Calculated properties

single-layer GaSe contacted by Au(100); r2SCAN+rVV10; unrelaxed work of separation: 0.533 J/m²; spacing: 2.856 Å; work function of the contact: 5.148 eV; change of vacuum level on adding the sheet: -0.846 eV
MgK2H4 (I4/mmm, #139), Sc_Mg center; r2SCAN with HSE06 band edges; unpaired electrons (charge +1): 0.00; unpaired electrons (charge 0): 1; unpaired electrons (charge -1): 2
CdNa2GeSe4 (I-4, #82), neutral Na_Cd center, relative to the pure elements, supercell of 32 atoms; DFT (PBEsol); defect formation energy: 0.61 eV
C2N2Te2Se (Pnma), at 1 GPa; HSE06+D3(BJ); computed smallest direct gap: 1.914 eV; hole mass (harmonic mean over directions): 0.667 m_e
GaBeCoTi (F-43m, #216); DFT (r2SCAN); electrons per atom (filled shells, Ti 3d): 3.0; band centre from the valence band top (filled shells, Ti 3d): -1.89 eV; electrons per atom (filled shells, Co 3d): 7.9; band centre from the valence band top (filled shells, Co 3d): -1.70 eV; electrons per atom (filled shells, Ga 4s): 0.9; band centre from the valence band top (filled shells, Ga 4s): -7.85 eV
monoclinic zinc tungstate; B3LYP (remark: without LO-TO splitting); top optical phonon: 904 cm-1; vs experimental value: highest zone-centre phonon 908 cm⁻¹ (wolframite, monoclinic, powder, 300 K, Raman scattering)
FeAuAl2 (P4/mmm); DFT (r2SCAN); interband ε2 (3 eV): 19; interband ε2 (5 eV): 8.7
RhMnP (P-62m, #189); optB88-vdW; net moment: 1.03 μB/atom; vs experimental value: saturation moment per atom 1.067 μB (single crystal, 2 K, SQUID magnetometry)
Sn3Ba2O8 (C2/m, #12), V_O center, crystallographic position 8j, x/a = 0.09, y/b = 0.22, z/c = 0.89; r2SCAN with HSE06 band edges (remark: further charges may be stable); emission width at 300 K (hole capture at charge 0): 0.66 eV
NiNb4Ge (P4/mcc, #124); DFT (r2SCAN); bulk modulus: 194 GPa
Cd2MgS3 (P3m1, #156), biaxially strained by +2.4% in the (0001) plane; WC; mean electron mass: 0.15 m_e
Pd2RhMg3 (P4/mmm, #123); DFT (r2SCAN); states at the Fermi level: 0.27 per eV per atom
Sn5GaCo3 (C2/m, #12); DFT (r2SCAN); net moment: 0.13 μB/atom
PaSrBr6 (C2/c, #15); r2SCAN+rVV10; nearest neighbours (Pa–Br): 2.80 Å; nearest neighbours (Sr–Br): 3.03 Å
FeMn3 (Immm, #71); DFT (r2SCAN); mean ε2 of the transitions between bands from 800 to 2500 nm: 43.9; mean absorption of a small sphere in water from 700 to 1350 nm: 3.2 μm² per μm³; mean absorption of a small sphere in water from 400 to 700 nm: 11.7 μm² per μm³
SnCuEr3S7 (P6_3, #173); DFT (r2SCAN); mean Bader charge (Er): 2.00 e; mean Bader charge (Cu): 0.38 e; mean Bader charge (Sn): 1.62 e; mean Bader charge (S): -1.14 e
ScSbPo3 (R3m, #160); HSE06+D3; volume: 31.0 Å³/atom
ordered ZnSe0.8S0.2 (R3m, #160), Se_Zn center, 3a site (0, 0, 0.6), most favorable growth conditions for the defect; r2SCAN with HSE06 band edges; formation energy with Fermi level in mid gap: 1.81 eV
Au2PtRh (P4mm, #99); DFT (r2SCAN); nearest neighbours (Rh–Pt): 2.70 Å; nearest neighbours (Au–Au): 2.82 Å
Mn2CeB6 (Immm, #71); DFT (r2SCAN); net moment: 0.00 μB/atom
Ac2SiI2 (R-3m, #166); r2SCAN+rVV10; highest phonon frequency: 275 cm-1; highest longitudinal phonon frequency at gamma: 273 cm-1; mean phonon frequency: 103 cm-1; Debye temperature of the mean phonon frequency: 198 K; widest phonon gap: 51 cm-1; zero point energy: 19.2 meV/atom
Cu3SrGe4O12 (Im-3, #204), cell parameters taken from SrCu3Sn4O12; DFT (r2SCAN); net moment: 0.15 μB/atom
(110) Zn2ZrMg surface (P4/mmm, #123), film thickness 6.5 Å; r2SCAN+SOC; density of states within about 0.2 eV of the Fermi level: 0.718 states/eV per atom
WNb2Se2S4 (Cm, #8); r2SCAN+rVV10; field gradient Vzz (Se): -9.28 ×10²¹ V/m²; field gradient's asymmetry (Se): 0.68
CrMoP2 (P6_3/mmc, #194); DFT (r2SCAN) (remark: metallic, and in good metals electrons carry most of the heat); bulk over shear modulus: 1.30; longitudinal sound speed: 6.76 km/s; transverse sound speed: 4.17 km/s; mean sound speed: 4.60 km/s; Debye temperature: 563 K; minimum lattice thermal conductivity: 1.4 W/(m K)
Nb2Sr4O9 (P-1, #2); DFT (r2SCAN); nearest neighbours (Nb–O): 1.86 Å; nearest neighbours (Sr–O): 2.33 Å
bismuth tungstate (Aea2, #41); DFT (r2SCAN); percent change of axes for 1 percent of volume (a): 0.19; percent change of axes for 1 percent of volume (b): 0.45; percent change of axes for 1 percent of volume (c): 0.36
potassium pentafluoroantimonate(III) (Cmcm, #63), mobile holes (h⁺); r2SCAN + spin-orbit coupling (remark: The holes are so heavy that they may hop rather than move in bands, which the calculation assumes); Seebeck coefficient at 600 K (doping 1e+18 per cm³): 805 μV/K; Seebeck coefficient at 600 K (doping 1e+19 per cm³): 606 μV/K; Seebeck coefficient at 600 K (doping 1e+20 per cm³): 408 μV/K; Seebeck coefficient at 600 K (doping 1e+21 per cm³): 207 μV/K
RhCu2Al (P4/mmm); rev-vdW-DF2 (remark: doubtful: it includes the strain energy of another functional's geometry); energy of formation: -0.41 eV/atom
SrNi5Ge3 (Cmcm); DFT (r2SCAN); interband ε2 (3 eV): 8.1; interband ε2 (5 eV): 6.3
CaMg14Ga (Amm2); DFT (r2SCAN); field gradient Vzz (Ca): 1.06 ×10²¹ V/m²; field gradient's asymmetry (Ca): 0.57; quadrupole coupling size (Ca): 1.04 MHz; highest NQR line (Ca): 0.216 MHz; field gradient Vzz (Ga): -5.81 ×10²¹ V/m²; field gradient's asymmetry (Ga): 0.06
BeCdS2 (I-42d, #122); DFT (r2SCAN); largest Pockels coefficient: 2.11 pm/V; largest n3r: 27.3 pm/V; largest n3r over the permittivity along the field: 3.04 pm/V